orthorhombic Ga3AlPAs3 (space group No. 38) was studied in HSE, where its longest distance from Ga to its first shell of neighbours equals 2.466 Å.
monoclinic HgCdSSe (space group No. 8) was studied in HSE12s, where its calculated smallest direct gap equals 1.005 eV.
Within r²SCAN, rhombohedral barium osmium bismuth oxide (Ba2OsBiO6) (space group No. 148) (remark: not the ground state) is found to have a lowest optical phonon at the zone centre (negative if imaginary) of 38.07 cm⁻¹.
Within r2SCAN+rVV10, monoclinic SiTe (space group No. 8) is found to have an energy above hull of 113 meV/atom, a cohesive energy of 3.63 eV/atom, a density of 4.21 g/cm³ and a formation energy with spin-orbit coupling of 0.037 eV/atom.
Within r²SCAN, orthorhombic lithium palladium germanide (Li2Pd2Ge) (space group No. 71) (spin-restricted) is found to have a formation energy of -0.41 eV per atom.
Within r²SCAN, trigonal CsKTeF6 (space group No. 143) is found to have a formation energy of -2.63 eV per atom.
Within r²SCAN, hexagonal titanium tantalum gallium carbide (TiTaGaC) (space group No. 187) is found to have a states at Fermi level with spin-orbit coupling of 0.30 per eV per atom.
Within r²SCAN, Ca2MgPt2 (space group Immm) is found to have a plasma frequency of 4.91 eV, a rms Fermi velocity of 6.95 ×10⁵ m/s, a resistivity times mean free path of 15.2 ×10⁻¹⁶ Ω m², a lowest plasma frequency of 4.14 eV, a highest plasma frequency of 5.37 eV and a resistivity times mean free path along best axis of 13.1 ×10⁻¹⁶ Ω m².
Interstitial F in bixbyite In2O3 (space group Ia-3) (in the growth that favours it most) was studied in r2SCAN with HSE06 band edges (remark: further charges may be stable), where its formation energy with Fermi level in mid gap equals 2.16 eV.
Within HSE, cubic BaFeO3 (under 1.5 GPa pressure) is found to have a lowest optical phonon at the zone centre (negative if imaginary) of 154.2 cm⁻¹.
Within DD-RSH-CAM, a barium-for-gallium substitution in cubic GaAs is found to have a zero phonon line (electron capture at charge 0) of 0.78 eV, a relaxation energy (electron capture at charge 0) of 0.35 eV, a mean phonon energy (electron capture at charge 0) of 19 meV, a classical barrier to nonradiative capture (electron capture at charge 0) of 0.13 eV, an emission peak if radiative (electron capture at charge 0) of 0.43 eV and an emission width at 300 K (electron capture at charge 0) of 0.32 eV.
Within r2SCAN+rVV10, the SiH/bismuth telluride vdW heterojunction is found to have a binding energy of 8.33 meV/Å², a spacing of 2.85 Å and an interface dipole of -0.0370 eV.
Within r2SCAN+rVV10, Ba3Sn2P4 (space group C2/c) is found to have an electrons per atom (filled shells, Ba 5p) of 6.0, a band centre from the valence band top (filled shells, Ba 5p) of -13.32 eV, an electrons per atom (filled shells, Sn 5s) of 1.3, a band centre from the valence band top (filled shells, Sn 5s) of -8.19 eV, an electrons per atom (filled shells, Sn 5p) of 2.5 and an electrons per atom (filled shells, P 3p) of 4.4.
Within HSE, the (100) surface plane of tetragonal Ru-Ir-Co compound RuIr2Co (space group No. 139) (3.7 Å thick) (remark: doubtful) is found to have a work function of 5.10 eV.
Within r2SCAN with HSE06 band edges, the boron vacancy in tetragonal AgBSe2 (space group No. 122) is found to have a unpaired electrons (charge +1) of 0.00, a unpaired electrons (charge -1) of 0.00, a unpaired electrons (charge -2) of 1 and a unpaired electrons (charge -3) of 0.00.
orthorhombic LiVSiO4 (space group No. 63) was studied in r2SCAN+U+rVV10, where its formation energy equals -2.77 eV per atom.
triclinic copper cobalt vanadium oxide (CuCoV4O12) (space group No. 1) (absolute temperature 300 K) was studied in r2SCAN+U, where its lattice thermal conductivity (a) equals 2.7 W/(m K), its lattice thermal conductivity (b) equals 2.0 W/(m K) and its lattice thermal conductivity (c) equals 2.0 W/(m K).
Within r2SCAN+rVV10, trigonal cesium cerium chloride (Cs2CeCl6) (space group No. 164) is found to have a band centre from the valence band top (filled shells, Cl 3p) of -0.98 eV.
orthorhombic calcium indium nitride (Ca2InN) (space group No. 63) was studied in isotropic Eliashberg theory in PBEsol, where its superconducting temperature by isotropic Eliashberg theory equals 1.6 K. As measured, it has a superconducting temperature of 0.6 K (from the heat capacity's jump, on a polycrystal).
Within r²SCAN, rhombohedral lanthanum zirconium nitride (LaZr3N5) (space group No. 160) is found to have a volume of 13.5 Å³ per atom.
Within r²SCAN, monoclinic yttrium silver molybdenum oxide (YAgMo2O8) (space group No. 12) is found to have an elastic constant (C11) of 162 GPa, an elastic constant (C12) of 72.6 GPa, an elastic constant (C13) of 82.9 GPa, an elastic constant (C22) of 168 GPa, an elastic constant (C23) of 86.8 GPa and an elastic constant (C33) of 178 GPa.
hexagonal uranium iridium boride (UIr3B2) (space group No. 191) was studied in r²SCAN, where its volume equals 13.5 Å³ per atom. Measurements on it find a volume of 13.24 Å³/atom (diffraction).
Within r2SCAN+D3(BJ)-ATM, orthorhombic Cu2GeS2Se (space group No. 44) ((001) biaxial strain, ε = -1%) (remark: doubtful: the gap is so narrow that the bands may be crossed or inverted) is found to have a calculated band gap of 0.06 eV.
Within r²SCAN, triclinic K3GeO3(NH2) (space group No. 2) (absolute temperature 300 K) is found to have a lattice thermal conductivity of 1.5 W/(m K), an isotopically pure lattice thermal conductivity of 1.5 W/(m K), a lattice thermal conductivity in 100 nm grains of 1.3 W/(m K), a lattice thermal diffusivity of 0.75 mm²/s, an isochoric heat capacity of 1.99 MJ/(m³ K) and a heat capacity weighted anharmonic linewidth percent of frequency of 5.2.
The fluorine vacancy in rhombohedral ordered Sr0.5Ca0.5F2 (space group No. 166) (6c site (0, 0, 0.13)) was studied in r2SCAN with HSE06 band edges, where its emission width at 300 K (hole capture at charge 0) equals 0.77 eV.
Within r2SCAN+U, tetragonal potassium copper oxide (KCu3O4) (space group No. 123) (temperature: 300) (remark: without scattering by spins) is found to have a lattice thermal conductivity in its best direction at 300 K by the Boltzmann equation in r2SCAN+U of 6.01 W/(m K), a mean lattice thermal conductivity with one isotope of each element at 300 K by the Boltzmann equation in r2SCAN+U of 4.36 W/(m K), a lattice thermal conductivity along a at 300 K by the Boltzmann equation in r2SCAN+U of 6.01 W/(m K), a lattice thermal conductivity along b at 300 K by the Boltzmann equation in r2SCAN+U of 6.01 W/(m K) and a lattice thermal conductivity along c at 300 K by the Boltzmann equation in r2SCAN+U of 0.99 W/(m K).
monoclinic Ba6As2PN (space group No. 14) was studied in r2SCAN+rVV10, where its bulk modulus equals 35 GPa.
Within r²SCAN, BaSc4In5 (space group P4/mmm) is found to have a bulk modulus of 57 GPa.
Within GGA-PBEsol, AlAsO4 (space group F-43m) is found to have a longitudinal speed of sound in a polycrystal of 8.117 km/s, a transverse speed of sound in a polycrystal of 3.691 km/s and an elastic Debye temperature of 454.3 K.
Electrons in HfSn(PO4)2 (space group C2/m) was studied in HSE06+SOC, where its Seebeck coefficient at 300 K (doping 1e+18 per cm³) equals -727 μV/K, its Seebeck coefficient at 300 K (doping 1e+19 per cm³) equals -528 μV/K, its Seebeck coefficient at 300 K (doping 1e+20 per cm³) equals -330 μV/K and its Seebeck coefficient at 300 K (doping 1e+21 per cm³) equals -135 μV/K.
rhombohedral SnSb2Te4(0001)/cubic silicon(111), fit 2 was studied in r2SCAN+rVV10, where its shortest distance across equals 2.61 Å.
Within r²SCAN, tetragonal Ti-Zn-Ga compound Ti4ZnGa11 (space group No. 99) is found to have a formation energy of -0.39 eV per atom.